{"formula": "LiBeSi2P", "sg": "P3m1", "xc": "r2SCAN", "volumetric mass density [g cm⁻³]": 2.24, "formation energy with respect to competing phases [meV atom⁻¹]": 365, "atomization energy per atom [eV atom⁻¹]": 3.65, "total DOS at the Fermi energy [per eV per atom]": 0.23}
{"formula": "AlBN2", "sg": "P-4m2", "xc": "optB88-vdW", "volume [A^3/atom]": 8.2}
{"formula": "BaRh2GeSi", "sg": "I4mm", "xc": "r2SCAN", "volumetric mass density [g cm⁻³]": 7.02, "formation energy with respect to competing phases [meV atom⁻¹]": 6, "atomization energy per atom [eV atom⁻¹]": 5.18, "total DOS at the Fermi energy [per eV per atom]": 0.22}
{"formula": "PdAl2S4", "sg": "P42/mcm", "xc": "r2SCAN+rVV10", "ΔH_f [eV atom⁻¹]": -0.95}
{"formula": "CuAsTe", "sg": "Pnma", "xc": "r2SCAN+rVV10", "ΔH_f [eV atom⁻¹]": -0.05}
{"formula": "NiSi2P3", "sg": "Imm2", "xc": "r2SCAN", "r2SCAN electron-phonon resistivity at 300 K in the lowest-resistivity direction [μΩ-cm]": 22.02, "ρ_max/ρ_min over crystal directions in r2SCAN": 2.37, "ρ_ph(77 K) from Ziman's formula with r2SCAN [μΩ-cm]": 5.08, "relative temperature coefficient of the electron-phonon resistivity, d(ln ρ)/dT, at 300 K [% per K]": 0.39, "Drude relaxation time at 300 K (r2SCAN) [fs]": 20.6, "Drude plasma frequency calculated with r2SCAN [eV]": 2.63}
{"formula": "YSc2Ga2N5", "sg": "Imm2", "xc": "AM05", "conduction-band effective mass [m_0]": 0.28}
{"formula": "B-type Sc2O3", "xc": "PBE", "volume [A^3/atom]": 11.3, "experiment": "Sc2O3 (Ia-3): volume = 11.96 Å³/atom (diffraction)"}
{"formula": "Be5Pt", "sg": "F-43m", "case": "lattice fixed to that of Be5Co", "xc": "PBEsol", "mean nearest-neighbor separation [Å]": 2.143, "average of the 16 shortest interatomic distances from the Pt site [Å]": 2.410}
{"formula": "CuS2", "sg": "Pnnm", "xc": "LDA", "DOS near E_F (about ±0.2 eV) [states/eV per atom]": 0.398}
{"formula": "CsAlTi2O6", "sg": "P-1", "xc": "r2SCAN+rVV10", "bulk modulus [GPa]": 83}
{"formula": "antiperovskite Y3InC", "xc": "optB88-vdW", "frequency of the lowest Γ-point optical mode (negative values denote imaginary frequencies) [cm^-1]": 96.80}
{"formula": "MgBeGa2Te5", "sg": "P1", "xc": "r2SCAN", "ΔH_f [eV atom⁻¹]": -0.54}
{"formula": "Sn7ZnO8", "sg": "Cm", "case": "sheet, 2L", "xc": "PBE+D3(BJ)", "cleaving energy [J/m^2]": 0.52}
{"formula": "GaBAs2", "sg": "P-4m2", "case": "uniaxial [110] strain of -3.6%", "xc": "SCAN", "theoretical direct band gap [eV]": 0.762}
{"formula": "Mn3PtAu2Sb3", "sg": "P3m1", "case": "on the lattice of Mn3PtNi2Sb3", "xc": "LDA", "net spin moment [μB per atom]": 1.41}
{"formula": "LiBiO2", "sg": "Ibam", "xc": "r2SCAN+rVV10", "volumetric mass density [g cm⁻³]": 7.22, "formation energy with respect to competing phases [meV atom⁻¹]": 12, "atomization energy per atom [eV atom⁻¹]": 4.09}
{"formula": "BeCdSSe", "sg": "P3m1", "case": "-1.2% biaxial strain parallel to (0001)", "xc": "HSE06@PBE", "theoretical direct band gap [eV]": 1.812}
{"formula": "BaCu2S2", "sg": "I4/mmm", "case": "+3% biaxial strain in the (001) plane", "xc": "PBEsol", "remark": "doubtful: the gap is so narrow that the bands may be crossed or inverted", "theoretical energy gap [eV]": 0.14, "experiment": "unstrained BaCu2S2 (α, Pnma): band gap = 2.3 eV"}
{"formula": "W2MoS4Se2", "sg": "Cm", "case": "sheet, 2 layers", "xc": "PBE+D3(BJ)", "cleaving energy [J/m^2]": 0.59}
{"formula": "Nd2AlO3N", "sg": "I4mm", "xc": "r2SCAN", "volumetric mass density [g cm⁻³]": 7.27, "formation energy with respect to competing phases [meV atom⁻¹]": 23, "experiment": "density = 7.23 g/cm³ (tetragonal, X-ray density from lattice parameters)"}
{"formula": "Li3TaS4", "sg": "I-42m", "xc": "r2SCANh", "theoretical smallest direct gap [eV]": 3.05, "volumetric mass density [g cm⁻³]": 3.30}
{"formula": "NaPt2Se3", "sg": "R-3m", "xc": "r2SCAN, on the structure from r2SCAN+rVV10, of the electrons alone", "refractive index from the r2SCAN meta-GGA": 3.270, "optical birefringence from the r2SCAN functional": 1.058}
{"formula": "KFeS2", "sg": "C2/c", "xc": "r2SCAN", "volumetric mass density [g cm⁻³]": 2.64, "formation energy with respect to competing phases [meV atom⁻¹]": -62, "atomization energy per atom [eV atom⁻¹]": 3.90, "experiment": "density = 2.66 g/cm³ (X-ray density, X-ray diffraction)"}